Computed values

YBi2Cu2O4Se2 (I4/mmm, No. 139), double counting: following, kelvin: 600 by r²SCAN+DMFT at 600 K, paramagnetic → DMFT gap in the paramagnetic phase 0.0 eV, DMFT mass enhancement 1.00, DMFT electronic specific heat coefficient per formula unit 4.6 mJ/(mol K²), largest long-lived local moment along one axis in paramagnetic DMFT 0.01 Bohr magnetons, largest instantaneous local magnetic moment along one axis from DMFT 0.28 Bohr magnetons [experimental value: YBi2Cu2O4Se2 (I4/mmm): Sommerfeld coefficient = 3.6 mJ/(mol K²) (in a sample slightly short of selenium, at a low temperature, from the heat capacity, on a polycrystal)]
TlNi2S2 (I4/mmm, No. 139), double counting: fixed, bands: r2scan, kelvin: 600 by r²SCAN+DMFT at 600 K with a fixed double counting, paramagnetic → DMFT gap in the paramagnetic phase 0.0 eV, DMFT mass enhancement 1.43, DMFT electronic specific heat coefficient per formula unit 12.7 mJ/(mol K²), largest long-lived local moment along one axis in paramagnetic DMFT 0.14 Bohr magnetons, largest instantaneous local magnetic moment along one axis from DMFT 1.04 Bohr magnetons [experimental value: TlNi2S2 (I4/mmm): Sommerfeld coefficient = 30.55 mJ/(mol K²) (below 6 K, from the heat capacity, on a single crystal); TlNi2S2 (ThCr2Si2-type tetragonal, I4/mmm): band gap = 0 eV (metallic, no gap)]